Al1 As4 Ga1 In2 (P$\bar{4}$2m) by GGA-PBEsol => heat of formation -0.27 eV atom⁻¹
As1 N1 Th1 (P4/nmm) by r2SCAN+rVV10 => density ρ 8.48 g/cm^3, ΔE vs. competing phases 36 meV/atom, cohesive energy 6.27 eV atom⁻¹, density of states at the Fermi level 0.22 per eV per atom
Mo, P = 10 GPa by GGA-PBEsol => λ$_e$-ph 0.418, electron mean free path at room temperature 13.58 nm; vs expt.: Mo (bcc, Im-3m) at ambient pressure: electron–phonon coupling constant = 0.41 (by McMillan's formula, from McMillan equation with mu* = 0.13)
Ga1 In3 N4 (Cm) by r2SCAN meta-GGA => atomic volume 14.5 A^3/atom
Ge7 Sn1 (Pmm2), neutral Ge-on-Sn antisite defect (Ge$_{\mathrm{Sn}}$), 32-atom host supercell by DFT-LDA => average DOS within approximately ±0.4 eV of the Fermi level 0.059 states/eV per atom
Gd5 La3 Mg4 Ni6 (Cm) by r2SCAN meta-GGA => density ρ 6.49 g/cm^3, ΔE vs. competing phases 15 meV/atom, cohesive energy 3.94 eV atom⁻¹, density of states at the Fermi level 0.79 per eV per atom
alpha-GeTe, -1% equibiaxial strain in (0001) by GGA-PBE => calculated band gap 0.52 eV; vs expt.: unstrained GeTe (distorted rock salt, R3m): band gap = 0.6 eV
Cl6 Cr1 Mn2 (Pnnm) by r2SCAN+U => density ρ 3.05 g/cm^3, ΔE vs. competing phases 27 meV/atom
Be4 N4 U1 (I4/m) by r2SCAN meta-GGA => atomic volume 8.5 A^3/atom
Ag1 Al6 Nb4 Si3 Zn2 (Pmm2) by PET-OMat-S (machine-learned potential) (remark: doubtful: the cell and its end members may not have kept one structure) => enthalpy of mixing ΔH$_{mix}$ from the Pmm2 end members Nb$_4$Zn$_3$Al$_6$Si$_3$ and Nb$_4$Ag$_3$Al$_6$Si$_3$ 16.80 meV/atom
TlV3O8 (Pc) by r2SCAN meta-GGA => heat of formation -2.31 eV atom⁻¹
B2 Pt3 (R32) by r2SCAN meta-GGA => density ρ 15.87 g/cm^3, ΔE vs. competing phases 102 meV/atom, cohesive energy 6.04 eV atom⁻¹, density of states at the Fermi level 0.18 per eV per atom
Au3 Ta1 Te4 (P$\bar{4}$3m) by r2SCAN+rVV10 => elastic bulk modulus 32 GPa, rigidity modulus 18 GPa, modulus of elasticity 45 GPa
keatite SiO$_2$ by r2SCAN meta-GGA => magnetic moment 0.00 μB/atom
AlB2-type NbB2 (P6/mmm) by GGA-PBE => average DOS within approximately ±0.2 eV of the Fermi level 0.341 states/eV per atom, mean Fermi velocity ⟨v$_F$⟩ 8.164 10⁵ m/s
WNiSiP (P63mc) by r2SCAN with spin-orbit coupling => mean spin-splitting energy ⟨ΔE⟩ at E$_F$ (r²SCAN) 21 meV